Ta₆V₂HfC₆ in Immm, #71 ((010) biaxial strain, ε = -3.6%) was studied in DFT (PBEsol), where its energy relative to the unstrained structure equals 55.73 meV atom⁻¹ and its ⟨σ∥⟩ (tension positive) equals -21.52 GPa.

Within r2SCAN meta-GGA, Bi₂MnZr₃Hf₃ in P6̄2m, #189 is found to have a heat of formation of -0.23 eV per atom.

NaAlSe2 in C2/c was studied in r2SCAN shifted to the HSE06 gap, where its n∞ equals 2.16, its clamped-ion dielectric permittivity ε(∞) equals 4.68, its 589 nm refractive index equals 2.26, its optical birefringence (λ → ∞) equals 0.013, its birefringence (λ = 589 nm) equals 0.021 and its reciprocal dispersive power equals 17.

Ga₃Mg₄ in P6₃/m, #176 was studied in r2SCAN meta-GGA, where its unscreened free-electron (Drude) plasma energy equals 5.96 eV, its lowest unscreened intraband plasma energy over electric-field directions equals 5.82 eV, its lowest-energy plasmon equals 12.76 eV, its negative of the ratio of the real to the imaginary part of the permittivity at 633 nm equals 1.8, its percentage of solar radiation absorbed by an opaque slab equals 14 % and its visible light transmission (VLT) through a 10 nm film equals 13 %.

Within r2SCAN meta-GGA, Zn₂Au₂Ba₃P₄ in P3̄m1, #164 (under an applied pressure of 2 GPa) is found to have a volume of 23.6 Å³ per atom.

Within PET-MAD-S 1.6 (machine-learned potential), YTlSSe in P-6m2 is found to have a bulk elastic modulus of 42 GPa.

In experiments on SnCdO3 (R-3), the band gap is 3.07 eV (ilmenite). ilmenite SnCdO₃ in R3̄, #148 was studied in HSE06 hybrid DFT, where its calculated minimum direct band gap equals 2.87 eV.

As measured, unstrained MgSiO3 (Pbca) has a volume of 10.39 Å³/atom (diffraction). MgSiO3 post-perovskite in Cmcm (-1% biaxial strain in the (001) plane) was studied in r2SCAN meta-GGA, where its volume equals 8.0 Å³ per atom.

Within r2SCAN+U, Li₂NiC₂O₆ in P2₁/c, #14 is found to have a magnetization M of 0.18 Bohr magnetons per atom.

Within r2SCAN meta-GGA, CrFe2Rh3 in Cmmm is found to have a heat of formation of -0.16 eV per atom.

NiSrF₅ in P2₁2₁2₁, #19 was studied in r2SCAN+U, where its volume equals 12.5 Å³ per atom.

TiHf₂O₆ in P4₂/mnm, #136 was studied in r2SCAN meta-GGA, where its zz component of the Hf electric-field-gradient tensor in its principal axis system equals 15.5 ×10²¹ V/m², its EFG asymmetry parameter η at the Hf site equals 0.75, its Hf quadrupolar coupling constant CQ (absolute value) equals 1260 MHz, its highest ν_NQR(Hf) equals 254 MHz, its zz component of the Ti electric-field-gradient tensor in its principal axis system equals -1.95 ×10²¹ V/m² and its EFG asymmetry parameter η at the Ti site equals 0.45.

Within r2SCAN meta-GGA, NbCoIrGa in I-4m2 is found to have a magnetization M of 0.00 Bohr magnetons per atom.

Within HSE06 hybrid DFT, a (100)-oriented surface of CuAgCo₂ in I4/mmm, #139 (7.1-Å-thick slab) (remark: doubtful: the cells may be in different spin or electronic states, so their differences needn't come from the stated change) is found to have a magnetization M of 1.02 Bohr magnetons per atom.

Within CHGNet 0.3.0+D3(BJ) (machine-learned potential), C4H11NO2S in Pmn21 (+3.38% shear strain between [100] and [001]) is found to have an energy relative to the unstrained structure of 0.305 meV atom⁻¹ and a shear stress of 0.338 GPa.

A (101̄0)-oriented surface of Y₅Ge₃ in P6₃/mcm, #193 (top layer YGe, then Y and, on the other side, top layer Y, then Y and Ge) was studied in r2SCAN meta-GGA, where its mean E_surf equals 1.37 J/m^2 and its azimuthally averaged mean surface stress (tensile > 0) equals 0.9 N/m.

La4GeSb in P21/m was studied in r2SCAN meta-GGA, where its mean net atomic charge of La from Bader analysis equals 0.95 e, its mean net atomic charge of Ge from Bader analysis equals -2.01 e and its mean net atomic charge of Sb from Bader analysis equals -1.79 e.

Within r2SCAN meta-GGA, Ba7Nb4MoO20 in P3m1 is found to have a mean net atomic charge of Ba from Bader analysis of 1.62 e, a mean net atomic charge of Nb from Bader analysis of 2.75 e, a mean net atomic charge of Mo from Bader analysis of 2.66 e and a mean net atomic charge of O from Bader analysis of -1.25 e.

Within r2SCAN meta-GGA, ordered Mg₀.₂₅Hg₀.₅Cd₀.₂₅S in I4̄2m, #121 is found to have a slope of Eg(T) at T = 300 K of -0.22 meV/K, a zero-point motion correction to the bandgap of -98 meV, a total bandgap shift (zero-point + thermal) at 300 K of -129 meV, a temperature-induced bandgap shift from 0 K to 300 K of -31 meV and an orientationally averaged clamped-ion permittivity of 6.20.

Within GAM, IrKTe₂ in P3̄m1, #164 (remark: without LO-TO splitting) is found to have a highest phonon wavenumber at q = 0 (without LO–TO splitting) of 162 cm^-1.

BiSb₃ in Pmm2, #25 was studied in r2SCAN+rVV10, where its heat of formation equals 0.01 eV per atom.

Within DFT (PBEsol), Hf3Ge2 in P4/mbm (-1.2% biaxial strain in the (001) plane) is found to have an average DOS within approximately ±0.2 eV of the Fermi level of 0.687 states/eV per atom, an energy relative to the unstrained structure of 4.549 meV atom⁻¹ and a ⟨σ∥⟩ (tension positive) of -2.958 GPa.

ZnCd₄Mg₂S₇ in R3m, #160 was studied in PET-MAD-S 1.6+D3(BJ) (machine-learned potential), where its arithmetic mean of the Voigt and Reuss shear moduli equals 17.85 GPa, its VRH Young's modulus equals 48.92 GPa, its single-crystal elastic constant C11 equals 90.80 GPa, its single-crystal elastic constant C12 equals 49.08 GPa, its single-crystal elastic constant C13 equals 44.97 GPa and its single-crystal elastic constant C33 equals 105.3 GPa.

Within r2SCAN meta-GGA, Sn₅GeSi₃C in Cm, #8 ((001) biaxial strain, ε = -3%) is found to have a lattice parameter a of 20.83 angstrom, a b-axis length of 4.000 angstrom, a c-axis length of 5.972 angstrom, a volumetric mass density of 5.276 g cm⁻³, an average nearest-neighbour interatomic distance of 2.369 angstrom and a shortest Si–X distance (X in the first shell) of 2.357 angstrom.